[PBE0] half-Heusler TiPtSn in F-43m: computed band gap = 2.02 eV
[HSEsol] Ca4LaO(BO3)3 in Cm: computed band gap = 5.99 eV
[HSE06] Li2Ca2BrCl5 in P1: computed band gap = 6.56 eV
[HSE06] chalcopyrite CdGeP2: computed band gap = 1.70 eV [experiment: band gap = 1.8 eV]
[HISS] PbNb6Se16 in Amm2: computed band gap = 0.00 eV
[r²SCAN] silver zirconium fluoride (AgZrF5) in Immm: computed band gap = 3.44 eV
[PBEsol] Au4SnGeSb2 in Cmmm: computed band gap = 0.00 eV
[DD-r2SCANH with spin-orbit coupling] Si2Se in Cmcm: computed band gap = 0.72 eV
[HSE06+D3(BJ)] Bi2OS2 in P4/nmm: computed band gap = 1.22 eV [experiment: optical gap = 0.99 eV (from a Tauc plot that assumes a direct transition, at an unstated temperature, by diffuse reflectance, on a powder)]
[DD-r2SCANH with spin-orbit coupling] Cd2AlTaO6 in R-3: computed band gap = 4.81 eV
[HSE06] bismuth magnesium ruthenium oxide (Bi2MgRuO6) in P21/c: computed band gap = 2.12 eV
[GW (G₀W₀@HSE06)] tantalum oxide (Ta2O5) in C2/m, ε = +2.4% along [001], all other strain components zero: computed band gap = 5.58 eV [experiment: unstrained Ta2O5 (phase not stated): band gap = 4.0 eV (approximate)]
[r²SCAN] MgZn(TeO3)2 in C2/c: computed band gap = 3.17 eV
[HSE06+D3] ordered Ga0.5Al0.5N in P3m1: computed band gap = 4.43 eV
[HSE06] Ag2(NH3)(N5)2 in P21/c: computed band gap = 4.90 eV
[PBEsol] MgZn2O3 in P3m1: computed band gap = 1.22 eV [experiment: MgZn2O3 (alloy, P63mc): band gap = 3.99 eV (film, optical transmission)]
[r²SCAN] Ta2B in I4/mcm: computed band gap = 0.00 eV [experiment: band gap = 0 eV (C16 (Al2Cu type), a metal, no gap)]
[PBEsol] cesium sodium tin chloride (CsNaSn2Cl6) in R3: computed band gap = 2.18 eV
[HSE06] protactinium sulfide (Pa2S3) in Pnma: computed band gap = 0.00 eV
[HSE06] Ti2Fe3Pt4 intermetallic in C2/m, (001) face, 23.0-Å-thick slab: computed band gap = 0.00 eV
[HSE06] tantalum cobalt silicide (TaCoSi) in Cmcm: computed band gap = 0.00 eV
[HSE06] strontium aluminum titanium oxide (Sr2Al2TiO7) in P-421m: computed band gap = 5.50 eV
[HSE06] Ca2P6O17 in P21: computed band gap = 7.63 eV
[evGW0] ordered Cd0.75Zn0.25Se in P-43m: computed band gap = 2.01 eV
[evGW0@r2SCAN] indium cadmium gallium fluoride (InCdGaF6) in P312: computed band gap = 5.79 eV
[HSEsol] Ta5Mo2 in I4/mmm: computed band gap = 0.00 eV
[r²SCAN] In12(NF6)(PF6)11 in P-3m1: computed band gap = 0.85 eV
[r²SCAN] Ir2Zn3Al8 intermetallic in Cmmm: computed band gap = 0.00 eV
[r²SCAN] gallium tungsten nitride (Ga2WN4) in R-3: computed band gap = 2.61 eV
[PBEsol] Ti2Co3Ni2Al3 intermetallic in P4mm, +1.5% uniaxial strain parallel to [100]: computed band gap = 0.00 eV
[r2SCAN+rVV10] IrPS in P213: computed band gap = 2.10 eV
[r²SCAN] CsCl-type CoSi in Pm-3m, +4.5% shear strain between [001] and [110]: computed band gap = 0.00 eV